First-principles data

r2SCAN meta-GGA predicts that GaCu2Pt5 (#55) has a states at the Fermi level of 0.56 per eV per atom.
HSE06 hybrid DFT predicts that PtCoNd2O6 (#14) (remark: 4f levels left out) has a computed least direct gap of 3.47 eV and a computed band gap with spin-orbit coupling of 3.26 eV.
r2SCAN meta-GGA predicts that 2H-GaCuO2 (#194) has a volume of 10.9 Å³ per atom. As measured, GaCuO2 (R-3m) has a volume of 11.32 Å³/atom (diffraction).
r2SCAN+rVV10 with HSE06 band edges predicts that a β-Lu2Si2O7(010)/orthorhombic ThS2(001) stack has a valence offset (film less substrate) of -2.64 eV and a conduction offset (film less substrate) of 2.44 eV.
r2SCAN+D3(BJ) predicts that C10H6S2 (#2) (pressurized to 1.5 GPa) has a volume of 10.1 Å³ per atom. When C10H6S2 (P-1) at ambient pressure is measured, the volume is 11.80 Å³/atom (298 K, diffraction).
r2SCAN+rVV10 gives Rh2Ir3La (#191) a volume of 17.5 Å³ per atom.
r2SCAN meta-GGA predicts that Al2La5Sb (#140) has a magnetisation of 0.044 T and a spin polarisation at Fermi level of 42 %.
r2SCAN+rVV10 gives Zn2TeSe (#160) a bulk modulus of 58 GPa.
r2SCAN meta-GGA gives Li on Al's site next to Si on Al's site in wurtzite AlN (P63mc) a binding energy (positive if they attract) (Li_Al(0) + Si_Al(+1) → Li_Al–Si_Al(+1)) of 0.37 eV, a binding energy (positive if they attract) (Li_Al(-1) + Si_Al(+1) → Li_Al–Si_Al(0)) of 0.80 eV and a binding energy (positive if they attract) (Li_Al(-2) + Si_Al(+1) → Li_Al–Si_Al(-1)) of 1.25 eV.
DFT (PBEsol) gives HfZrV10 (C2/m) a density of states within about 0.4 eV of the Fermi level of 1.614 states/eV per atom.
PET-OMat-S (machine-learned potential) gives Sr3SnH2 (Cmcm) a lowest optical phonon at the zone centre (negative if imaginary) of 45.46 cm⁻¹.
r2SCAN meta-GGA predicts that Ga4Co2Mn (#123) (remark: metallic, and in good metals electrons carry most of the heat) has a bulk over shear modulus of 1.65, a longitudinal sound speed of 5.04 km/s, a transverse sound speed of 2.92 km/s, a mean sound speed of 3.24 km/s, a Debye temperature of 403 K and a minimum lattice thermal conductivity of 1.1 W/(m K).
r2SCAN+rVV10 gives K2PdVS4 (Fddd) a nearest neighbours (V–S) of 2.18 Å, a nearest neighbours (Pd–S) of 2.36 Å and a nearest neighbours (K–S) of 3.26 Å.
r2SCAN + spin-orbit coupling predicts that half-Heusler NiDySb (remark: The undoped crystal's own electrons and holes change the coefficient by 10 μV/K or more up to 10¹⁹ per cm³ at 600 K and up to 10²⁰ at 900 K, and the second set's often at heavier doping and lower temperature too. Those values hang on the gap, and on giving electrons and holes the same relaxation time. In the DFT code and without spin-orbit coupling, HSE06 gives these bands a gap of 0.45 eV) has a undoped Seebeck coefficient with scattering by density of states (300 K) of 575 μV/K, a undoped Seebeck coefficient with scattering by density of states (600 K) of 280 μV/K and a undoped Seebeck coefficient with scattering by density of states (900 K) of 172 μV/K.
r2SCAN meta-GGA gives Ba2TlO4 (#139) a density of 7.24 g/cm³, a cohesive energy of 4.40 eV/atom and a states at Fermi level of 0.135 per eV per atom.
HSE06 hybrid DFT gives Au2ZnSiTe4 (#82) a computed least direct gap of 0.62 eV.